{"formula": "VHfCN", "sg": "I-4m2", "xc": "r2SCAN", "average DOS within approximately ±0.2 eV of the Fermi level [states/eV per atom]": 0.422}
{"formula": "InBSb2", "sg": "P3m1", "xc": "PBEsol", "average DOS within approximately ±0.2 eV of the Fermi level [states/eV per atom]": 0.301}
{"formula": "VIr4Si5", "sg": "P3m1", "xc": "vdW-DF-C09", "average DOS within approximately ±0.2 eV of the Fermi level [states/eV per atom]": 0.444}
{"formula": "D019 Mn3Ge", "case": "ε = -2.25% along [0001], all other strain components zero", "xc": "r2SCAN", "average DOS within approximately ±0.2 eV of the Fermi level [states/eV per atom]": 0.674, "spin polarisation of the electronic states near the Fermi level [%]": -17.54, "maximum site-projected spin moment [μB]": 3.487, "energy difference ΔE with respect to the unstrained lattice [meV per atom]": 4.104, "uniaxial stress (tension positive) [GPa]": -4.200, "experiment": "unstrained Mn3Ge (hexagonal, breathing kagome, P63/mmc): ordered moment = 2.2 μB (for Mn, 10 K, polarized neutron diffraction)"}
{"formula": "Lu6In2O", "sg": "Fm-3m", "xc": "LDA", "average DOS within approximately ±0.2 eV of the Fermi level [states/eV per atom]": 0.782}
{"formula": "Hf2ZnIn", "sg": "P4/mmm", "xc": "HSE06", "average DOS within approximately ±0.2 eV of the Fermi level [states/eV per atom]": 0.733, "average electron speed at the Fermi level [10⁵ m/s]": 3.420}
{"formula": "Cd3Pt4Hg", "sg": "I4/mmm", "xc": "r2SCAN+SOC", "average DOS within approximately ±0.2 eV of the Fermi level [states/eV per atom]": 0.261}
{"formula": "MoIr3Pt4", "sg": "I4/mmm", "case": "lattice fixed to that of MoCo3Pt4", "xc": "PBEsol", "average DOS within approximately ±0.2 eV of the Fermi level [states/eV per atom]": 1.025}